DFT results

According to r2SCAN, a neutral O vacancy defect in Ti₃SnO₈ (Immm) (Wyckoff 4j, x = 0.5, y = 0, z = 0.31, oxygen-rich growth) has a defect formation energy (no ionic relaxation) of 5.48 eV and a change in net magnetisation of 0.0 Bohr magnetons.

At the HSE12 level, CuSnO₂ (C2/m) (biaxially strained by -1.5% in the (010) plane) shows a magnetic moment per atom of 0.00 μB per atom.

At the HSE06 + spin-orbit coupling level, p-type carriers in La₂AuAs₂O (C2/m) shows a thermopower at 300 K for a doping level of 1e+18 cm⁻³ of 415 μV/K, a thermopower at 300 K for a doping level of 1e+19 cm⁻³ of 230 μV/K and a thermopower at 300 K for a doping level of 1e+20 cm⁻³ of 76 μV/K.

At the r2SCAN level, Ni₂In₉ (P2/m) shows a 3d orbital population per Ni atom (occupied states) of 9.0, a band center ε_3d − EF of occupied Ni states of -1.72 eV, a 5s orbital population per In atom (occupied states) of 1.2, a band center ε_5s − EF of occupied In states of -5.18 eV, a 5p orbital population per In atom (occupied states) of 1.9 and a band center ε_5p − EF of occupied In states of -3.37 eV.

According to PBEsol+DMFT at 600 K with a fixed double counting, Mn3N (P6322) has a relative DMFT spectral weight of the magnetic ions at the poorer gap edge (taken as 0 for no gap or a gap set by a wide band) of 0.00 % and a mean persistent Mn moment (DMFT) of 3.24 Bohr magnetons.

According to r2SCAN, the (111) surface of Ni₂CuAl (P4/mmm) (outermost layer Ni₂CuAl, subsurface Ni₂CuAl) has a mean of the two principal surface stresses (tension positive) of 2.3 N/m.

At the r2SCAN level, Ti₁₅Mn₈Co₈Ga (R3m) shows an average volume per atom of 13.1 Å3/atom.

According to PET-OMat-S+D3(BJ) (machine-learned potential), Ga₄AlPAs₄ (R3m) (biaxially strained by -1.5% in the (0001) plane) has a min. optical phonon freq. at Γ (imag. as negative) of 41.49 cm⁻¹.

According to PBEsol, Rb₂La₂SSe₃ (P3m1) (remark: without LO-TO splitting) has a highest Γ-point phonon frequency of 229 cm⁻¹.

At the DD-RSH-CAM level, interstitial K in K2CdO2 (Pbcn) shows an ε(0/+) − Ev of 4.27 eV and an Ec − ε(0/+) of 0.06 eV.

At the r2SCAN level, Ti₂WCu₆ (P6/mmm) shows a N(E) within ~0.2 eV of EF of 0.345 states/eV per atom.

At the r2SCAN level, VNiGa₂ (P4/mmm) shows an optical dielectric constant (real part, 633 nm) of 2.9 and a dielectric loss factor ε″ at 633 nm wavelength of 31.

According to rVV10, TiZrVTe₆ (Cm) (biaxially strained by +0.8% in the (001) plane) has an average volume per atom of 29.1 Å3/atom.

At the r2SCAN+U level, CaMg14MnO16 (P4/mmm) shows an average Bader volume of Ca of 9.7 Å³, an average Bader volume of Mg of 4.6 Å³, an average Bader volume of Mn of 9.1 Å³ and an average Bader volume of O of 14.3 Å³.

According to r2SCAN+rVV10, InGa₄Te₇ (Pmn2₁) has an electric field gradient Vzz at In of -6.06 ×10²¹ V/m², an asymmetry parameter of the electric field gradient at In of 0.57, an In NQCC (absolute value) of 113 MHz and a highest pure quadrupole resonance frequency of indium of 18.3 MHz.

At the PBEsol level, Cd₂Zn₄SOTe₄ (C2) shows a polycrystalline transverse sound velocity of 1.847 km s⁻¹ and an elastic-constant Debye temperature TD of 211.7 K.

At the r2SCAN level, Zr3TaRu4 (Pmmm) shows an electric field gradient Vzz at Ta of 3.50 ×10²¹ V/m², an asymmetry parameter of the electric field gradient at Ta of 0.82, a Ta NQCC (absolute value) of 268 MHz and a highest pure quadrupole resonance frequency of tantalum of 53.3 MHz.

Measurements on unstrained GaAs (F-43m) find a volume of 22.59 Å³/atom (diffraction). At the GFN1-xTB (tight binding) level, zinc-blende GaAs (biaxially strained by -1% in the (110) plane) shows an average volume per atom of 23.8 Å3/atom.

According to HSE06, a neutral Zr vacancy defect (site 1 of 2) in Hf₂Zr₃N₅ (I4/mmm) (calculated in a cell of 50 atoms) has a N(E) within ~0.4 eV of EF of 0.223 states/eV per atom.

According to r2SCAN + spin-orbit coupling, CeGe₂O₆ (C2/c) has a VB spin splitting of 0.00 meV, a valence-band spin-splitting constant of 0.00 eV Å, a conduction-electron spin splitting of 0.00 meV and a linear spin-splitting coefficient of the conduction band of 0.00 eV Å.

At the r2SCAN level, Ba₃Al₃Si₂ (Cmcm) shows an ε2^inter(0.5 eV) of 21, an ε2^inter(0.75 eV) of 24, an ε2^inter(1 eV) of 20, an ε2^inter(1.25 eV) of 15, an ε2^inter(1.5 eV) of 13 and an ε2^inter(2 eV) of 14.

According to r2SCAN, Cr₂Fe₃Ge₂ (R3m) has an ε2^inter(3 eV) of 15 and an ε2^inter(5 eV) of 11.

At the r2SCAN level, Pt2AuIn (Pmmm) shows a resistivity–mean free path product along the worst axis of 20.0 ×10⁻¹⁶ Ω m².

According to DD-RSH-CAM, a F vacancy defect in Sr₅V₃O₁₂F (P6₃/m) has an ε(0/+) − Ev of 5.17 eV.

According to r2SCAN+rVV10, HfAsH (P-6m2) has a bulk modulus B0 of 148 GPa.

According to r2SCAN for the defects, against the other code's G0W0 band edges, BaZrN₂ (P4/nmm) has a p-type doping limit above the G0W0 VBM of 0.67 eV and an n-type pinning energy below the G0W0 conduction band minimum of -1.05 eV.

According to r2SCAN+U, KFeO₂ (Pbca) (remark: in its own antiferromagnetic order) has a magnetic moment per atom of 0.00 μB per atom.

According to r2SCAN+rVV10 with HSE06 band edges, MgO (100) (Fm3̄m) deposited on Xe (100) (Fm3̄m) has a VBM of MgO relative to Xe of 1.92 eV and a CBM of MgO relative to Xe of 1.65 eV.

At the r2SCAN+rVV10 level, C₂₂H₄₀N₄ (P1̄) shows an energy above the hull (EAH) of 94 meV atom⁻¹, a crystal binding energy relative to isolated atoms of 4.41 eV per atom and a density of 1.17 g/cc.

At the r2SCAN level, Ba₂AgAl (P2₁/m) shows an average volume per atom of 37.0 Å3/atom.

According to r2SCAN + spin-orbit coupling, electrons in BaZn2(BO3)2 (P212121) has a thermopower at 300 K for a doping level of 1e+18 cm⁻³ of -398 μV/K, a thermopower at 300 K for a doping level of 1e+19 cm⁻³ of -208 μV/K and a thermopower at 300 K for a doping level of 1e+20 cm⁻³ of -65 μV/K.

According to r2SCAN, La and Nb on each other's sites in LaNbO4 (I41/a) (charge: 0) has a formation energy of a pair of neighbouring anti-site defects of 3.18 eV.